α-V2O5: calculated and measured properties

### Thermal expansion at 300 K
| source | value | notes |
|---|---|---|
| r2SCAN+rVV10 | 12.6 10⁻⁶/K | calculated |
| measured | 17.2 10⁻⁶/K | 303 to 902 K, X-ray powder diffraction |

### Density
| source | value | notes |
|---|---|---|
| PBE+D3(BJ) | 3.337 g/cm³ | calculated |
| DFT (PBEsol) | 3.448 g/cm³ | calculated |
| HSEsol | 3.41 g/cm³ | calculated |
| rVV10 | 3.344 g/cm³ | calculated |
| r2SCAN+rVV10 | 3.5 g/cm³ | calculated |
| HSE06+D3 | 3.33 g/cm³ | calculated |
| r2SCAN+U | 3.38 g/cm³ | calculated |
| r2SCAN+D3(BJ) | 3.467 g/cm³ | calculated |
| r2SCAN+U+rVV10 | 3.49 g/cm³ | calculated |
| r2SCAN+D4 | 3.46 g/cm³ | calculated |
| DFT (r2SCAN) | 3.39 g/cm³ | calculated |
| r2SCAN+D3 | 3.47 g/cm³ | calculated |
| measured | 3.357 g/cm³ | rhombic, 291 K |
| measured | 3.36 g/cm³ | shcherbinaite, synthetic |
| measured | 3.35 g/cm³ | 298 K |
| measured | 3.352 g/cm³ | 295.75 K, pyknometry |

### Highest zone-center phonon (calculated without LO-TO splitting)
| source | value | notes |
|---|---|---|
| PBE+U+D3(BJ)-ATM | 1030 cm⁻¹ | calculated |
| optPBE-vdW | 1024 cm⁻¹ | calculated |
| DFT (r2SCAN) | 1055 cm⁻¹ | calculated |
| rVV10 | 990.6 cm⁻¹ | calculated |
| PBE+D3(BJ) | 1036 cm⁻¹ | calculated |
| HSE06+D3(BJ) | 1114 cm⁻¹ | calculated |
| DFT (PBEsol) | 1032 cm⁻¹ | calculated |
| r2SCAN+D3(BJ)-ATM | 1048 cm⁻¹ | calculated |
| r2SCAN+U | 1054 cm⁻¹ | calculated |
| r2SCAN+rVV10 | 1036 cm⁻¹ | calculated |
| PET-MAD-S 1.6+D3(BJ) (machine-learned potential) | 999.8 cm⁻¹ | calculated |
| r2SCAN+D3(BJ) | 1047 cm⁻¹ | calculated |
| measured | 992 cm⁻¹ | Raman spectroscopy |

### Band gap
| source | value | notes |
|---|---|---|
| r2SCAN+D3 | 2.11 eV | calculated |
| PBE0 | 4.11 eV | calculated |
| LDA+U | 2.11 eV | calculated |
| GW (G₀W₀@r2SCAN) | 3.38 eV | calculated |
| revPBE0 | 4.02 eV | calculated |
| PBE+U | 2.33 eV | calculated |
| HSE06+D3(BJ) | 3.55 eV | calculated |
| revM11 | 9.23 eV | calculated |
| DFT (PBE) | 1.80 eV | calculated |
| DFT (r2SCAN) | 2.20 eV | calculated |
| HSE06+D3 | 3.57 eV | calculated |
| DFT-LDA | 1.73 eV | calculated |
| r2SCAN0, on the r2SCAN+rVV10 structure | 4.29 eV | calculated |
| MS1 | 2.15 eV | calculated |
| measured | 2.3 eV | optical gap, orthorhombic layered (Pmmn), single crystal, 300 K, transmission EELS |
| measured | 2.06 eV | powder, diffuse reflectance |
| measured | 2.1 eV | - |
| measured | 2.34 eV | - |

### Lattice thermal conductivity at 300 K
| source | value | notes |
|---|---|---|
| Boltzmann equation in r2SCAN+rVV10 | 6.88 W/(m K) | calculated |
| DFT (PBEsol) | 5.258 W/(m K) | calculated |
| r2SCAN+rVV10 | 6.9 W/(m K) | calculated |
| Boltzmann equation in the hybrid HSE06+D3 | 6.5 W/(m K) | calculated |
| Slack's formula on r2SCAN+U's elastic constants | 3.3 W/(m K) | calculated |
| Boltzmann equation in r2SCAN+U+rVV10 | 7.04 W/(m K) | calculated |
| Boltzmann equation in the hybrid HSE06+D3, by the Boltzmann equation in HSE06 | 6.53 W/(m K) | calculated |
| PET-MAD-S 1.6 (machine-learned potential) | 5.022 W/(m K) | calculated |
| Boltzmann equation in PET-MAD, on a structure that the potential relaxed and DFT didn't, by the Boltzmann equation in a learned potential | 5.52 W/(m K) | calculated |
| DFT (r2SCAN) | 6.322 W/(m K) | calculated |
| measured | 4.4 W/(m K) | thermal conductivity, 298 K |

### Formation energy
| source | value | notes |
|---|---|---|
| DFT (PBEsol) | -2.328 eV/atom | calculated |
| hybrid DFT (HSE06) | -2.351 eV/atom | calculated |
| vdW-DF2 | -2.578 eV/atom | calculated |
| optB86b-vdW | -2.413 eV/atom | calculated |
| MS2 | -2.331 eV/atom | calculated |
| DFT-LDA | -2.553 eV/atom | calculated |
| revPBE+D3 | -2.091 eV/atom | calculated |
| rev-vdW-DF2 | -2.44 eV/atom | calculated |
| PBE+D3 | -2.244 eV/atom | calculated |
| DFT (PBE) | -2.294 eV/atom | calculated |
| r2SCAN+D4 | -2.499 eV/atom | calculated |
| r2SCAN+D3(BJ) | -2.451 eV/atom | calculated |
| r2SCAN+D3(BJ)-ATM | -2.464 eV/atom | calculated |
| DFT (r2SCAN) | -2.466 eV/atom | calculated |
| measured | -373 kcal/mol, or -2.311 eV/atom | formation enthalpy, 298 K |
| measured | -1551 kJ/mol, or -2.296 eV/atom | formation enthalpy, powder, 298 K, standard enthalpy quoted from the CRC Handbook |
| measured | -1552 kJ/mol, or -2.298 eV/atom | formation enthalpy, 298 K |